First-principles data

## Cs2NaAlBr6 in Fm-3m
r2SCAN meta-GGA results
lowest optical phonon at the zone centre (negative if imaginary): 29.49 cm⁻¹
mean electronic relative permittivity: 3.043
long-wavelength refractive index (mean over directions): 1.745
birefringence (extraordinary less ordinary index): 0.000

## hexagonal InSc4N2S in No. 187
r2SCAN meta-GGA results
interband ε2 (0.5 eV): 19
interband ε2 (0.75 eV): 14
interband ε2 (1 eV): 14
interband ε2 (1.25 eV): 14
interband ε2 (1.5 eV): 9.7
interband ε2 (2 eV): 9.4

## monoclinic WTeO6 in No. 14
r²SCAN shifted to the HSE06 gap results
refractive index at 589 nm (at 11° from a): 2.31
refractive index at 589 nm (at 46° from c): 2.32
refractive index at 589 nm (along b): 2.33

## BaPdCu2 in R3m
r2SCAN meta-GGA results
absorption of a small sphere in water (400 to 700 nm): 23 μm²/μm³
absorption of a small sphere in water (700 to 1350 nm): 7.6 μm²/μm³

## tetragonal TiOF in No. 92, fixed VOF cell
DFT (PBEsol) results
largest spin moment on one atom: 0.701 μB

## orthorhombic Mg5La6Sb in No. 65
r2SCAN meta-GGA results
volume: 31.2 Å³/atom

## HfSn2Te6 in P-3m1, +1% biaxial strain in the (0001) plane
rVV10 results
lowest optical phonon at the zone centre (negative if imaginary): 13.00 cm⁻¹

## triclinic C16H13N3O5S in No. 2
r²SCAN+rVV10 shifted to the HSE06 gap results
onset of direct absorption at 1 per μm: 3.23 eV
computed onset above band gap: 0.02 eV
onset of direct absorption at 10 per μm: 3.90 eV
direct absorption at 589 nm: 0.00 per μm
efficiency of an ideal solar cell 0.5 μm thick by direct absorption: 2.6 %

## high-temperature monoclinic BiPO4
GW (G₀W₀@r²SCAN) results
computed least direct gap: 6.49 eV
quasiparticle weight at valence top: 0.79
quasiparticle weight at conduction bottom: 0.84
computed band gap with spin-orbit coupling: 5.59 eV
computed least direct gap with spin-orbit coupling: 5.72 eV
measured: optical gap = 4.2 eV (from a Tauc plot for an indirect gap, at an unstated temperature, by diffuse reflectance, on a powder)

## trigonal IrBaNaF6 in No. 149
r²SCAN shifted to the HSE06 gap+SOC results
refractive index at long wavelengths: 1.51
electronic permittivity: 2.27
refractive index at 589 nm: 1.52
birefringence at long wavelengths: 0.005
birefringence at 589 nm: 0.005
Abbe number: 70

## Hf3ZrV4Ge4 in I4mm
DFT (PBEsol) results
formation energy: -0.70 eV/atom

## Ti2VFe5B2 in P4/mbm
r2SCAN meta-GGA results
states at the Fermi level: 0.40 per eV per atom

## amorphous indium germanium silicon zinc oxide (In0.51Ge0.22Si0.14Zn0.13O1.615)
r²SCAN+rVV10 results
remark: a learned potential made the glass
density: 5.52 g/cm³

## film of kagome CoSn (20-21) on trigonal SiO2 (10-10)
r²SCAN+rVV10 results
shortest distance across: 1.95 Å

## Nb2Pd in P4/nmm, at 2 GPa
r2SCAN meta-GGA results
lowest optical phonon at the zone centre (negative if imaginary): 71.46 cm⁻¹

## tetragonal HgRhZr2 in No. 123
DFT (PBEsol) results
lowest optical phonon at the zone centre (negative if imaginary): 78.28 cm⁻¹